Calculations on interstitial Se (Seᵢ) in aluminum selenide (Al₂Se₃) (Cc) (at the defect's most favorable μ limit) with r2SCAN+rVV10 with HSE06 band edges yield a defect formation energy E^f for a mid-gap Fermi level of 1.33 eV. Calculations on TlInPO₄F (Pna2₁) with DFT-HSE06 yield a ΔE_f of -2.08 eV/atom. With DFT-HSE06, we obtain for F on O's site in CuMgVO4 (Cmcm) (site 8g at 0.25 0.02 0.25) (remark: further charges may be stable) a charge-state transition level (+/0) referenced to the VBM of 0.88 eV and a charge-state transition level (+/0) under the CBM of 1.76 eV. With DFT-r2SCAN, we obtain for Co5Pt (P4/mmm) an ε_2 at 3 eV excluding the intraband (Drude) term of 16 and an ε_2 at 5 eV excluding the intraband (Drude) term of 4.5. Calculations on nickel titanium oxide (NiTi₂O₅) (C2/c) (at a temperature of 600 K) with r2SCAN+U yield a median free path ℓ of the phonons that carry heat of 15 nm, a median velocity of the phonons responsible for heat conduction of 3.9 km s⁻¹ and a median relaxation time of heat-carrying phonons of 3.2 ps. Calculations on cesium yttrium cadmium fluoride (Cs₂YCd₃F₁₂) (R-3m) with DFT-r2SCAN yield a Cs 5p orbital occupancy per atom of 6.0, a cesium 5p band centre (filled states only, Fermi level at zero) of -5.50 eV, an Y 4d orbital occupancy per atom of 1.0, an yttrium 4d band centre (filled states only, Fermi level at zero) of -2.20 eV, a Cd 4d orbital occupancy per atom of 9.8 and a cadmium 4d band centre (filled states only, Fermi level at zero) of -5.06 eV. Calculations on the Hf-Zr-Cu-In compound HfZrCuIn (P4mm) with DFT-r2SCAN yield an electronic DOS at the Fermi energy of 0.63 per eV per atom. With PET-OMat-S+D3(BJ) (machine-learned potential), we obtain for Cd2ZnSe3 (I-4m2) (at 3 GPa) a lattice thermal conductivity at 300 K, averaged over x, y and z of 2.748 W/mK, a lattice contribution to the thermal conductivity normal to the c axis at 300 K of 3.105 W/mK and a directionally averaged lattice thermal conductivity at 300 K without isotope scattering of 2.783 W/mK. In the lab, Cd2ZnSe3 (alloy, P63mc) at ambient pressure shows a thermal conductivity of 2.449 W/(m K) (295 K, photopyroelectric diffusivity and effusivity). With r2SCAN + spin-orbit coupling, we obtain for Tl2RuBr2Cl4 (C2/m) a local orbital moment on Br with [−0.15 0 1] as the spin quantisation axis of 0.000 μB. Calculations on ordered Ba₀.₃₇₅Sr₀.₁₂₅Ca₀.₅ (Pmn2₁) with DFT-r2SCAN yield a logarithmic volume derivative of the magnetic moment of -0.20 and an inverse volume compressibility of 12.2 GPa. Calculations on magnesium zinc oxide (Mg₅ZnO₆) (P-6m2) (under biaxial strain of +1% in the (11-20) plane) with DFT-r2SCAN yield a lattice thermal conductivity at 300 K, averaged over x, y and z of 28.89 W/mK, a lattice contribution to the thermal conductivity normal to the c axis at 300 K of 28.57 W/mK, a c-axis lattice thermal conductivity at 300 K of 29.54 W/mK and a directionally averaged lattice thermal conductivity at 300 K without isotope scattering of 30.07 W/mK. Calculations on zirconium cobalt germanide (ZrCo₆Ge₆) (P6/mmm) with DFT-r2SCAN yield a percent a-axis strain at 1% volumetric strain of 0.39 and a percentage lattice strain Δc/c at 1% volume dilatation of 0.22. Calculations on yttrium boride (YB) (P6₃/mmc) (spin-orbit: if heavy) with isotropic Eliashberg theory in r2SCAN yield a superconducting critical temperature T_c (isotropic Migdal–Eliashberg, r2SCAN, with any spin–orbit coupling correction) of 3.8 K. Calculations on the Ca-Y-Au compound Ca₂Y₂Au₃ (R-3m) with DFT-r2SCAN yield a luminous transmittance T_lum for a 10 nm thin film of 53 %, a width of the hyperbolic region of 0.00 eV and a mean imaginary dielectric constant ε₂ due to interband transitions at wavelengths of 800 to 2500 nm of 39. Calculations on the Ir-Co-Ni-Al compound IrCo₂Ni₂Al₅ (R3m) with DFT (LDA) yield a magnetic moment per atom of 0.03 μ_B/atom. Calculations on RuRb₂O₂F₄ (C2/m) with DFT-r2SCAN yield a mean Bader charge on rubidium atoms of 0.92 e, a mean Bader charge on ruthenium atoms of 2.39 e, a mean Bader charge on oxygen atoms of -0.72 e and a mean Bader charge on fluorine atoms of -0.69 e. Calculations on calcium actinium ruthenium oxide (Ca₂AcRuO₆) (Pc) with DFT-r2SCAN yield a highest spin moment in any atom-centred sphere of 1.59 μB and an energy change from the most favourable altermagnetic order to the most favourable competing order of -1.3 meV per magnetic atom. Calculations on scandium aluminum silicide (Sc₂AlSi) (Amm2) with DFT-r2SCAN yield an electronic DOS at the Fermi energy of 0.58 per eV per atom. With r2SCAN+rVV10, we obtain for amorphous Si₀.₈₂Al₀.₁₈O₀.₃₇₈N₁.₀₂₁ (remark: a learned potential made the glass; this method failed its lab check; its conductivities tend to be low) an Allen–Feldman (AF) thermal conductivity at T = 300 K of 1.30 W/mK and a thermal diffusivity κ/(ρc) at 300 K of 0.632 mm²/s. With DFT-r2SCAN, we obtain for CsK₂ScP₂O₈(10-10) (P-3m1) (terminated by K (out of KPO), with O, PO (out of KPO) and 2 O beneath) an outward relaxation of surface K atoms relative to the slab center of 0.16 angstrom. Calculations on Ni₃Sb₂As₂(010) (P2₁/c) (12.7 Å thick) with DFT-HSE06 yield an E_vac − E_F of 4.86 eV. With DFT-r2SCAN, we obtain for the Fe-Ni-Pd compound FeNi₅Pd₆ (P2/m) a worst-axis resistivity scaling figure of merit ρ_0 × λ of 10.5 ×10⁻¹⁶ Ω m² and a spin polarization P of the electric current of 65 %. Calculations on the Ba-Rh-Au-Zn compound Ba₄RhAuZn₂ (P-6m2) with DFT-r2SCAN yield a relative increase in electrical resistivity with temperature at 300 K of 0.34 % per K, a 77 K resistivity of 16 μΩ cm, a 8 nm wire resistivity at 300 K along the best of three axes of 89 μΩ cm, a current-weighted electron mean free path at 300 K of 7.1 nm, a Drude lifetime τ_D at T = 300 K of 16 fs and a carrier thermal conductivity at 300 K according to the Wiedemann–Franz law of 10 W/mK. With r2SCAN+rVV10, we obtain for amorphous 30Al₂O₃·23.8Ta₂O₅·46.2TiO₂ (remark: a learned potential made the glass) a vibrational specific heat (harmonic, T = 100 K) of 0.164 J/g·K, a vibrational specific heat (harmonic, T = 150 K) of 0.263 J/g·K, a vibrational specific heat (harmonic, T = 200 K) of 0.345 J/g·K, a vibrational specific heat (harmonic, T = 250 K) of 0.409 J/g·K, a vibrational specific heat (harmonic, T = 300 K) of 0.458 J/g·K and a vibrational specific heat (harmonic, T = 400 K) of 0.525 J/g·K.